{"compound": "γ-V2Cu2O7", "method": "HSE06 hybrid DFT", "size of the largest magnetic moment inside any copper atomic sphere [μ_B]": 0.76, "experiment": "V2Cu2O7 (Fdd2): ordered moment 0.84 μB (for Cu, 5 K, neutron powder diffraction)"}
{"compound": "(0 1 1) Ag2Sr surface", "space_group": "Imma", "system": "SrAg termination above Ag", "method": "r2SCAN meta-GGA", "electron work function [eV]": 2.61}
{"compound": "Sn4AgPd15", "space_group": "P4/mmm", "method": "r2SCAN meta-GGA", "volume per atom [A^3/atom]": 15.9}
{"compound": "Au8Pt4Ca", "space_group": "I4/mmm", "method": "r2SCAN meta-GGA", "remark": "metallic, and in good metals electrons carry most of the heat", "Pugh's ductility index (B/G)": 3.93, "longitudinal speed of sound [km s⁻¹]": 3.18, "shear sound velocity [km s⁻¹]": 1.38, "mean acoustic wave velocity [km s⁻¹]": 1.56, "Θ_D [K]": 176, "minimum phonon thermal conductivity [W/m-K]": 0.47}
{"compound": "Ga7PdCa2", "space_group": "P-4m2", "method": "r2SCAN meta-GGA", "volume per atom [A^3/atom]": 19.3}
{"compound": "Zn3Hg2MgTe6", "space_group": "P3m1", "system": "-3.6% equibiaxial strain in (10-10), other strain components zero", "method": "HSE06 hybrid DFT", "average nearest-neighbour interatomic distance [Å]": 2.647, "smallest first-neighbour distance of mercury [Å]": 2.741, "distance from Hg to its farthest first-shell neighbor [Å]": 2.749}
{"compound": "Co2HfSc2", "space_group": "Cmmm", "method": "r2SCAN meta-GGA", "per-atom electron population of the occupied Sc(3d) states": 1.9, "occupied Sc 3d band centre relative to E_F [eV]": -1.48, "per-atom electron population of the occupied Hf(5d) states": 3.2, "occupied Hf 5d band centre relative to E_F [eV]": -2.69, "per-atom electron population of the occupied Co(3d) states": 7.8, "occupied Co 3d band centre relative to E_F [eV]": -2.25}
{"compound": "Ti4C2BiAs", "space_group": "P-6m2", "method": "r2SCAN meta-GGA", "remark": "metallic, and in good metals electrons carry most of the heat", "Pugh's ductility index (B/G)": 1.76, "longitudinal speed of sound [km s⁻¹]": 5.99, "shear sound velocity [km s⁻¹]": 3.40, "mean acoustic wave velocity [km s⁻¹]": 3.78, "Θ_D [K]": 461, "minimum phonon thermal conductivity [W/m-K]": 1.2}